First-principles data

CoC2N4H2 in #58
functional: HSE06 hybrid DFT
optical dielectric constant: 3.27
real part of the refractive index: 1.81
birefringence magnitude: 0.356
normal-incidence reflectivity from ε_∞: 0.083
optical polarizability: 9.53 Å³ per formula unit

Nd (0001) [P6_3/mmc] grown on RbYS2 (10-14) [R-3m]
functional: r2SCAN+rVV10
shortest interatomic distance across the interface: 2.82 Å
interfacial dipole shift: 1.07 eV

ordered TaTe0.25Se1.75 in #156
functional: optB86b-vdW
remark: doubtful: it includes the strain energy of another functional's geometry
formation energy: -0.72 eV/atom

Sb4Te3 in #166
functional: HSE06 with spin-orbit coupling
signed inversion gap at the HSE06 level (positive if normal, negative if inverted): -1.09 eV

KAl3Ge2O9 in P63/mmc
functional: r2SCAN shifted to the HSE06 gap
n_∞: 1.64
optical dielectric constant: 2.68
refractive index at 589 nm: 1.65
static electronic birefringence: 0.002
birefringence value (Δn) at λ = 589 nm: 0.004
V_d: 59

Pd2CuSn in #123, P = 2 GPa
functional: r2SCAN meta-GGA
lowest optical-branch frequency at the BZ center (negative for an imaginary mode): 98.16 cm^-1

NiBi3 in #62, Ba in dilute solid solution
functional: r2SCAN+rVV10
remark: it replaces Bi; with a chemical potential of 0.0 eV for the replaced atom
solution energy relative to the elemental solute: -2.09 eV

KCuO(110) slab in #139
functional: r2SCAN+rVV10
specific surface energy: 0.37 J/m2

MnSnGeO6 in #102
functional: r2SCAN+U
3d orbital population per Mn atom (occupied states): 4.7
band center ε_3d − E_VBM of occupied Mn states: -4.40 eV
5s orbital population per Sn atom (occupied states): 0.6
band center ε_5s − E_VBM of occupied Sn states: -7.04 eV
5p orbital population per Sn atom (occupied states): 0.8
band center ε_5p − E_VBM of occupied Sn states: -4.58 eV

HfRh2Cu in #123
functional: vdW-DF3-opt1
volume per atom: 14.4 Å3/atom

delafossite AgInO2 in #166
functional: MACE-MPA-0 (machine-learned potential)
volume per atom: 15.6 Å3/atom
experiment: volume 14.63 Å³/atom (diffraction)

TiAg in #221, lattice parameters set to TiCo values
functional: r2SCAN meta-GGA
average nearest-neighbor distance: 2.587 Å
average Ag-site bond length (8 nearest neighbors): 2.587 Å

MgCoCr4O8 in #119
functional: HSE06 hybrid DFT
calculated electronic band gap: 4.40 eV

C14H8N6Ni2 in #15
functional: r2SCAN+rVV10 shifted to the HSE06 gap
direct optical absorption onset E_onset at 1 μm⁻¹: 3.92 eV
calculated optical absorption onset relative to E_g: 0.06 eV
direct optical absorption onset E_onset at 10 μm⁻¹: 4.17 eV
α_dir(589 nm): 0.00 per μm
maximum theoretical PV efficiency for a 0.5-micrometer-thick absorber (direct absorption only): 0.1 %

ScMo2O7F in #13, hole-type charge carriers
functional: r2SCAN + spin-orbit coupling
S at carrier concentration 1e+18 cm⁻³ and T = 900 K: 792 μV K⁻¹
S at carrier concentration 1e+19 cm⁻³ and T = 900 K: 594 μV K⁻¹
S at carrier concentration 1e+20 cm⁻³ and T = 900 K: 396 μV K⁻¹
S at carrier concentration 1e+21 cm⁻³ and T = 900 K: 206 μV K⁻¹

CsCl-type CaO, hole-type charge carriers
functional: r2SCAN + spin-orbit coupling
S at carrier concentration 1e+18 cm⁻³ and T = 300 K: 602 μV K⁻¹
S at carrier concentration 1e+19 cm⁻³ and T = 300 K: 404 μV K⁻¹
S at carrier concentration 1e+20 cm⁻³ and T = 300 K: 214 μV K⁻¹
S at carrier concentration 1e+21 cm⁻³ and T = 300 K: 73 μV K⁻¹

TaNb2As in #82
functional: r2SCAN meta-GGA
formation energy: -0.46 eV/atom

a-O60Ga40, Mo substituting for Ga (MoGa)
functional: HSE06 hybrid DFT
remark: this method failed its lab check; a learned potential made the glass; often metastable
CTL standard deviation across sites, (0/-1), relative to E_VBM: 0.26 eV

Ca2Al2Sn2O9 in #60
functional: r2SCAN meta-GGA
modulus of rigidity (G): 67.4 GPa
Young modulus: 173 GPa
ν: 0.28
density: 4.64 g/cm3
incompressibility K: 131 GPa
elastic anisotropy index Aᵁ: 0.51

VOTe in #59
functional: r2SCAN+rVV10
single-crystal elastic constant C11: 166 GPa
single-crystal elastic constant C12: 93.2 GPa
single-crystal elastic constant C13: 13.7 GPa
single-crystal elastic constant C22: 176 GPa
single-crystal elastic constant C23: 13.2 GPa
single-crystal elastic constant C33: 44.5 GPa

NiIrCl6 in #163
functional: r2SCAN+U+rVV10
free-carrier plasma frequency: 1.01 eV
square root of the mean-square Fermi velocity: 1.12 ×10⁵ m/s
ρ·λ: 59.1 ×10⁻¹⁶ Ω m²
minimum unscreened plasma frequency: 0.99 eV
highest plasma frequency ω_p in any direction: 1.04 eV
ρλ product along the best axis: 54.4 ×10⁻¹⁶ Ω m²

ScCuGe in #189
functional: TASK
N(E) within ~0.2 eV of E_F: 0.128 states/eV per atom

K4SnTe2Se2 in #62
functional: r2SCAN+rVV10
single-crystal elastic constant C11: 16.4 GPa
single-crystal elastic constant C12: 11.1 GPa
single-crystal elastic constant C13: 11.1 GPa
single-crystal elastic constant C22: 31.1 GPa
single-crystal elastic constant C23: 14.8 GPa
single-crystal elastic constant C33: 23.1 GPa

KGaSi in P-6m2
functional: PET-MAD-S 1.6 (machine-learned potential)
lowest optical-branch frequency at the BZ center (negative for an imaginary mode): 107.6 cm^-1
average lattice thermal conductivity at 300 K: 9.220 W/m-K
basal-plane (⊥ c) lattice thermal conductivity at T = 300 K: 12.31 W/m-K
c-axis lattice thermal conductivity at 300 K: 3.033 W/m-K
isotopically pure lattice thermal conductivity κ_pure at 300 K, averaged over x, y and z: 9.770 W/m-K